With DFT (r2SCAN), we obtain for Ca$_{2}$Ag$_{2}$Ga (Immm, #71) a hull distance of 24 meV/atom, a crystal binding energy relative to isolated atoms of 2.93 eV atom⁻¹, a DOS at E$_{F}$ of 0.40 per eV per atom, a band-structure Sommerfeld coefficient γ$_{band}$ of 4.65 mJ/(mol K²) and a ρ of 5.15 g/cm3.
Calculations on Ag$_{5}$Cu$_{2}$F$_{12}$ (C2/m, #12) with DFT (r2SCAN) yield a hull distance of 29 meV/atom, a crystal binding energy relative to isolated atoms of 3.17 eV atom⁻¹, a DOS at E$_{F}$ of 0.35 per eV per atom, a band-structure Sommerfeld coefficient γ$_{band}$ of 15.8 mJ/(mol K²) and a ρ of 5.74 g/cm3.
Calculations on La$_{2}$SbTe (R-3m, #166) with r²SCAN+rVV10 yield a hull distance of 0.0 meV/atom, a crystal binding energy relative to isolated atoms of 5.16 eV atom⁻¹, a DOS at E$_{F}$ of 0.45 per eV per atom, a band-structure Sommerfeld coefficient γ$_{band}$ of 4.20 mJ/(mol K²), a ρ of 6.38 g/cm3 and a ΔH$_{f}$ (incl. SOC) of -1.724 eV atom⁻¹.
Calculations on 6H-perovskite Ba$_{3}$MgRu$_{2}$O$_{9}$ with DFT (r2SCAN) yield a heat capacity C$_{v}$ at 50 K of 60 J/(mol K), a heat capacity C$_{v}$ at 100 K of 142 J/(mol K), a heat capacity C$_{v}$ at 200 K of 248 J/(mol K), a heat capacity C$_{v}$ at 298 K of 300 J/(mol K), a heat capacity C$_{v}$ at 600 K of 351 J/(mol K) and a heat capacity C$_{v}$ at 1000 K of 366 J/(mol K).
With PBEsol+DMFT, we obtain for TaTiMn$_{4}$B$_{2}$ (Amm2, #38) (+2.4% strain applied along the [100] axis) a Sommerfeld constant of 34.504 mJ/(mol K²).
With PBEsol+DMFT at 600 K with a fixed double counting, we obtain for Ti$_{2}$VGa (P-6m2, #187) a magnetic-ion share of the DMFT DOS at the gap edge where that share is smaller (0 if gapless or if a wide band sets the gap) of 0.00 % and an electronic heat capacity coefficient by DMFT of 5.6 mJ/(mol K²).
Calculations on CrIr3 (P63/mmc) with PBEsol+DMFT yield a Sommerfeld constant of 10.832 mJ/(mol K²).
With DFT (r2SCAN), we obtain for ThZnGe$_{2}$ (I4/mmm, #139) a hull distance of 0.0 meV/atom, a crystal binding energy relative to isolated atoms of 4.35 eV atom⁻¹, a DOS at E$_{F}$ of 0.12 per eV per atom, a band-structure Sommerfeld coefficient γ$_{band}$ of 1.16 mJ/(mol K²), a ρ of 8.72 g/cm3 and a ΔH$_{f}$ (incl. SOC) of -0.557 eV atom⁻¹.
Calculations on MoNiGe (P-6m2, #187) with PBEsol+DMFT yield a Sommerfeld constant of 9.051 mJ/(mol K²).
Calculations on Cu$_{2}$Ga$_{2}$Te$_{3}$S (C2, #5) with r²SCAN+rVV10 yield a vibrational entropy at 50 K of 43.2 J/(mol K), a vibrational entropy at 100 K of 115.2 J/(mol K), a vibrational entropy at 200 K of 224.8 J/(mol K), a vibrational entropy at 298 K of 298.4 J/(mol K), a vibrational entropy at 600 K of 433.6 J/(mol K) and a vibrational entropy at 1000 K of 534.4 J/(mol K).
With DFT (r2SCAN), we obtain for Ba3Sc2O5Se (P4/mmm) a vibrational entropy at 50 K of 33 J/(mol K), a vibrational entropy at 100 K of 101 J/(mol K), a vibrational entropy at 200 K of 219 J/(mol K), a vibrational entropy at 298 K of 308 J/(mol K), a vibrational entropy at 600 K of 484 J/(mol K) and a vibrational entropy at 1000 K of 620 J/(mol K).
Calculations on Cr$_{3}$Rh$_{4}$Ga (I4/mmm, #139) with DFT (r2SCAN) yield a hull distance of 29 meV/atom, a crystal binding energy relative to isolated atoms of 4.67 eV atom⁻¹, a DOS at E$_{F}$ of 0.99 per eV per atom, a band-structure Sommerfeld coefficient γ$_{band}$ of 18.56 mJ/(mol K²) and a ρ of 9.72 g/cm3.
Calculations on Ir$_{3}$Si$_{2}$ (P-3m1, #164) with r²SCAN, quasi-harmonic to first order, at constant pressure, with the electrons' part, if any yield a r2SCAN-calculated heat capacity Cp at room temperature of 113.0 J/(mol K).
With r²SCAN+U, we obtain for hexagonal perovskite rubidium nickel chloride (RbNiCl3) a vibrational entropy at 50 K of 32.0 J/(mol K), a vibrational entropy at 100 K of 78.5 J/(mol K), a vibrational entropy at 200 K of 148.5 J/(mol K), a vibrational entropy at 298 K of 195.0 J/(mol K), a vibrational entropy at 600 K of 279.5 J/(mol K) and a vibrational entropy at 1000 K of 343.0 J/(mol K).
Calculations on Rb2HgO2 (I4/mmm) with DFT (r2SCAN) yield a heat capacity C$_{v}$ at 50 K of 56.0 J/(mol K), a heat capacity C$_{v}$ at 100 K of 85.0 J/(mol K), a heat capacity C$_{v}$ at 200 K of 104.5 J/(mol K), a heat capacity C$_{v}$ at 298 K of 113.0 J/(mol K), a heat capacity C$_{v}$ at 600 K of 121.0 J/(mol K) and a heat capacity C$_{v}$ at 1000 K of 123.5 J/(mol K).
With r²SCAN+rVV10, we obtain for C$_{20}$H$_{20}$CoN$_{2}$O$_{8}$ (P-1, #2) a heat capacity C$_{v}$ at 50 K of 87 J/(mol K), a heat capacity C$_{v}$ at 100 K of 189 J/(mol K), a heat capacity C$_{v}$ at 200 K of 342 J/(mol K), a heat capacity C$_{v}$ at 298 K of 479 J/(mol K), a heat capacity C$_{v}$ at 600 K of 796 J/(mol K) and a heat capacity C$_{v}$ at 1000 K of 1000 J/(mol K).
Calculations on amorphous 25.8Al$_{2}$O$_{3}$–32.7SiO$_{2}$–23.9MgO–17.6SrO (mol%) with r²SCAN+rVV10 (remark: a learned potential made the glass) yield a phonon entropy at room temperature of 1.91 k_B per atom and a zero-point energy per atom of 87.5 meV/atom.
With DFT (PBEsol), we obtain for B1 aluminum nitride (AlN) a direction-averaged CLTE at room temperature of 6.933 ppm/°C, a macroscopic Grüneisen parameter at room temperature of 1.692, a molar heat capacity at constant pressure and 300 K of 32.60 J/(mol K) and a third-law entropy at 298.15 K of 20.74 J/(mol K). In the lab, AlN (P63mc) shows a standard entropy of 20.2 J/(mol K) (298.15 K, evaluated compilation). In the lab, AlN (hexagonal, P63mc) shows a linear thermal expansion coefficient of 5.7 10⁻⁶/K. In the lab, AlN (wurtzite, P63mc) shows a heat capacity of 30.1 J/(mol K) (298 K).
Calculations on Ba$_{4}$Nb$_{4}$O$_{11}$ (P4/mmm, #123) with DFT (r2SCAN) yield a hull distance of 83 meV/atom, a crystal binding energy relative to isolated atoms of 6.36 eV atom⁻¹, a DOS at E$_{F}$ of 0.22 per eV per atom, a band-structure Sommerfeld coefficient γ$_{band}$ of 10.1 mJ/(mol K²) and a ρ of 6.61 g/cm3.
With Eliashberg theory (on r²SCAN's linear response, with PBEsol's spin-orbit correction), we obtain for PtTe (R-3m, #166) a Sommerfeld coefficient γ (r2SCAN, SOC-corrected where applicable) of 3.03 mJ/(mol K²), an anisotropic Migdal–Eliashberg critical temperature T$_{c}$ (r²SCAN, SOC-corrected where applicable) of 0.3 K, a λ of 0.42, a T$_{c}$ (isotropic Migdal–Eliashberg) of 0.2 K, a r2SCAN London penetration depth λ$_{L}$ in the clean limit, including any SOC correction of 43 nm and a clean-limit coherence length (r2SCAN, with any SOC correction) of 3083 nm. In experiments on it, the Sommerfeld coefficient is 3 mJ/(mol K²) (from 0.63 to 2.3 K, from the heat capacity, on a single crystal) and the superconducting temperature is 0.57 K (by resistivity, susceptibility and heat capacity, on single crystals).
With r²SCAN+rVV10, we obtain for anti-Th3P4-type Y$_{4}$Sb$_{3}$ a vibrational entropy at 50 K of 37.1 J/(mol K), a vibrational entropy at 100 K of 112.0 J/(mol K), a vibrational entropy at 200 K of 217.0 J/(mol K), a vibrational entropy at 298 K of 283.5 J/(mol K), a vibrational entropy at 600 K of 403.9 J/(mol K) and a vibrational entropy at 1000 K of 492.1 J/(mol K).
With r²SCAN, quasi-harmonic to first order, at constant pressure, with the electrons' part, if any, we obtain for B20 ruthenium monosilicide (RuSi) a r2SCAN-calculated heat capacity Cp at room temperature of 43.2 J/(mol K).
With PBEsol+DMFT, we obtain for Co$_{3}$Ni$_{3}$Pt$_{2}$ (Pmmn, #59) ((2,2) superlattice) a Sommerfeld constant of 140.40 mJ/(mol K²).
Calculations on TiTe$_{2}$ (titanium ditelluride) (P6$_{3}$/mmc, #194) with PBEsol+DMFT yield a Sommerfeld constant of 3.969 mJ/(mol K²).